First-principles data

crystal & space group & case & method & remark & volume per atom [A^3/atom] & experiment \\
\hline
monoclinic NpMnNa₂Cl₈ & P2/m, #10 & - & r2SCAN+U+rVV10 & - & 25.8 & - \\
Cr3Cl5F & Cmmm & - & r2SCAN+U+rVV10 & - & 21.4 & - \\
cubic Cr₇Ge & Pm3̄, #200 & - & PBEsol & - & 11.5 & - \\
orthorhombic GaCu₅La₁₂ & Immm, #71 & - & r2SCAN & - & 29.3 & - \\
hexagonal Al₃Ir₂NiSc₃ & P6̄2m, #189 & - & r2SCAN & - & 16.5 & - \\
monoclinic Ni₁₀AuAg & C2/m, #12 & - & EAM (force field) & - & 12.0 & - \\
cubic Ir₂P & Fm3̄m, #225 & - & r2SCAN & - & 14.2 & volume = 14.19 Å³/atom (diffraction) \\
monoclinic KS₂O₃ & Cc, #9 & - & r2SCAN & - & 18.3 & volume = 18.19 Å³/atom (diffraction) \\
tetragonal AlGa₄AgS₈ & P4̄2m, #111 & - & SevenNet-l3i5+D3(BJ) (machine-learned potential) & - & 21.0 & - \\
monoclinic Ag₂SiS₃ & P2₁/c, #14 & - & r2SCAN & - & 21.5 & - \\
C10H16Br2N2Ni & P-1 & - & r2SCAN+rVV10 & - & 10.1 & - \\
hexagonal Lu & P6₃/mmc, #194 & +2% biaxial strain in the (11-20) plane & HSE06 & - & 31.3 & unstrained Lu (P63/mmc): volume = 29.50 Å³/atom (diffraction) \\
orthorhombic ordered Mg₀.₄Cd₀.₆S & Imm2, #44 & +1% biaxial strain in the (100) plane & r2SCAN & - & 24.5 & - \\
cubic Mg₂PdIr & Fm3̄m, #225 & - & PET-MAD-S 1.6 (machine-learned potential) & - & 15.1 & - \\
monoclinic SbO₂IF₈ & P2₁/c, #14 & - & HSE06+D3(BJ) & - & 14.3 & volume = 14.60 Å³/atom (diffraction) \\
Pb2Fe2OS2F2 & I4/mmm & -1% biaxial strain in the (001) plane & BEEF-vdW & - & 17.0 & - \\
LiCaMoF6 & P42nm & - & r2SCAN+U & - & 13.4 & - \\
cinnabar-type HgTe & - & +2% biaxial strain in the (11-20) plane & AM05 & doubtful: it relaxed to a cell whose proportions differ from the given one's by over 8% & 29.1 & unstrained HgTe (F-43m): volume = 33.85 Å³/atom (diffraction) \\
monoclinic SrO₄ & P2/m, #10 & - & LDA & - & 13.6 & - \\
chalcopyrite SnCdAs₂ & - & - & HISS & - & 27.8 & - \\
trigonal Al₂GaN₃ & P3̄m1, #164 & at 2 GPa & r2SCAN & - & 8.6 & - \\
Mg2FeRh4Sn & P4/mmm & - & r2SCAN & - & 14.7 & - \\
tetragonal ordered BeSe₀.₄Te₀.₆ & I4̄m2, #119 & at 6 GPa & HSE06 & - & 18.6 & - \\
YLuO₃ & Ia3̄, #206 & randomly substituted solid solution & r2SCAN & - & 14.4 & - \\